Laboratory data

Experiments find that ScCl3 (DO5, R-3, hexagonal axes, 24 atoms per cell) has a volume of the unit cell of 630.1 Å³. Experiments find that Ca3FeRhO6 (R-3c, hexagonal axes, Z = 6, 298 K, powder X-ray diffraction) has a volume of the unit cell of 789.9 Å³. Experiment gives BiF3 (Pnma, 16 atoms per cell, powder XRD) a volume of the unit cell of 223 Å³. Experiment gives NiTe2 (CdI2 type, P-3m1, 3 atoms per cell) a volume of the unit cell of 68.38 Å³. Experiment gives Tl (α, P63/mmc, 2 atoms per cell, 293 K) a volume of the unit cell of 57.17 Å³. Experiments find that H8C5N4O (P21/c, Z = 4, 123 K, diffraction) has a volume of the unit cell of 694.6 Å³. Experiments find that Ge2Sb2Te5 (HCP, P-3m1, Z = 1) has a volume of the unit cell of 264.8 Å³. Experiments find that Fe2Y (MgCu2 type, Fd-3m, Z = 8) has a volume of the unit cell of 397.9 Å³. Experiments find that Tl2Ag3P3O12 (C2/c, 80 atoms per cell, 293 K, diffraction) has a volume of the unit cell of 1053 Å³. Experiment gives LaBi (NaCl type, Fm-3m, 8 atoms per cell) a volume of the unit cell of 284.6 Å³. Experiment gives FeCuO2 (R-3m, hexagonal axes, 12 atoms per cell, single crystal) a volume of the unit cell of 136.9 Å³. Experiments find that NiP3 (NiP3 type, Im-3, Z = 8, annealed at 400 C, XRD) has a volume of the unit cell of 478.5 Å³.